hexagonal Ti5Si3: calculated and measured properties

### Lattice thermal conductivity at 300 K
| source | value | notes |
|---|---|---|
| DFT-r2SCAN | 16 W/(m K) | calculated |
| experiment | 15.2 W/(m K) | thermal conductivity, 298 K |

### C33
| source | value | notes |
|---|---|---|
| BLYP | 233 GPa | calculated |
| vdW-DF2 | 236 GPa | calculated |
| DFT-r2SCAN | 284 GPa | calculated |
| DFT-PBEsol | 284 GPa | calculated |
| revPBE+D3 | 310 GPa | calculated |
| SCAN | 285 GPa | calculated |
| PBE0 | 320 GPa | calculated |
| OFR2 | 287 GPa | calculated |
| revPBE | 259 GPa | calculated |
| rev-vdW-DF2 | 273 GPa | calculated |
| DFT-HSE06 | 314 GPa | calculated |
| rVV10 | 269 GPa | calculated |
| B3LYP | 278 GPa | calculated |
| DFT-PBE | 268 GPa | calculated |
| experiment | 268 GPa | hexagonal Ti5Si3, 298 K |

### C13
| source | value | notes |
|---|---|---|
| DFT-PBE | 53.7 GPa | calculated |
| RPBE | 49.6 GPa | calculated |
| r²SCANh | 54.8 GPa | calculated |
| rVV10 | 53.1 GPa | calculated |
| OFR2 | 56.2 GPa | calculated |
| DFT (LDA) | 63.8 GPa | calculated |
| PBE+D3 | 58 GPa | calculated |
| DFT-HSE06 | 56 GPa | calculated |
| AM05 | 58 GPa | calculated |
| PBE0 | 56 GPa | calculated |
| DFT-r2SCAN | 54.6 GPa | calculated |
| r²SCAN+D4 | 55.5 GPa | calculated |
| HSE06+D3 | 60.3 GPa | calculated |
| DFT-PBEsol | 58.5 GPa | calculated |
| experiment | 53 GPa | - |
| experiment | 53.4 GPa | single crystal, rectangular parallelepiped resonance |

### Heat capacity at 300 K
| source | value | notes |
|---|---|---|
| DFT-r2SCAN | 177.6 J/(K mol Ti5Si3) | calculated |
| a learned potential, quasi-harmonic to first order, at constant pressure, without any electrons' part, on a structure that the potential relaxed and DFT didn't | 174.4 J/(K mol Ti5Si3) | calculated |
| experiment | 187 J/(mol K) | heat capacity, 298.15 K |

### Young's modulus
| source | value | notes |
|---|---|---|
| MS2 | 255 GPa | calculated |
| PBE0 | 270 GPa | calculated |
| rev-vdW-DF2 | 232 GPa | calculated |
| DFT-r2SCAN | 250 GPa | calculated |
| vdW-DF3-opt2 | 234 GPa | calculated |
| r²SCAN+D4 | 254 GPa | calculated |
| DFT-PBE | 230 GPa | calculated |
| DFT-PBEsol | 245 GPa | calculated |
| OFR2 | 246 GPa | calculated |
| DFT-HSE06 | 269 GPa | calculated |
| DFT (LDA) | 252 GPa | calculated |
| rVV10 | 228 GPa | calculated |
| RPBE | 222 GPa | calculated |
| vdW-DF2 | 197 GPa | calculated |
| experiment | 235 GPa | polycrystal, nanoindentation at 50 mN |
| experiment | 234 GPa | single crystal, Hill average of elastic constants measured by resonance |

### Formation energy
| source | value | notes |
|---|---|---|
| DFT-PBE | -0.774 eV/atom | calculated |
| revPBE+D3 | -0.893 eV/atom | calculated |
| MACE-MPA-0 (a learned potential that was trained on PBE), at its own relaxed structure and not DFT's | -0.784 eV/atom | calculated |
| DFT (LDA) | -0.835 eV/atom | calculated |
| DFT-HSE06 | -0.826 eV/atom | calculated |
| r²SCAN+D3 | -0.835 eV/atom | calculated |
| PET-OMATPES (a learned potential that was trained on r²SCAN), at its own relaxed structure and not DFT's | -0.8 eV/atom | calculated |
| BEEF-vdW | -0.758 eV/atom | calculated |
| DFT-r2SCAN | -0.802 eV/atom | calculated |
| HSEsol | -0.873 eV/atom | calculated |
| r²SCAN-L | -0.733 eV/atom | calculated |
| RPBE | -0.749 eV/atom | calculated |
| DFT-PBEsol | -0.829 eV/atom | calculated |
| MACE-MPA-0 (machine-learned potential) | -0.784 eV/atom | calculated |
| experiment | -579.9 kJ/mol, or -0.7513 eV/atom | formation enthalpy, hexagonal |
| experiment | -138.5 kcal/mol, or -0.7507 eV/atom | formation enthalpy, 298 K |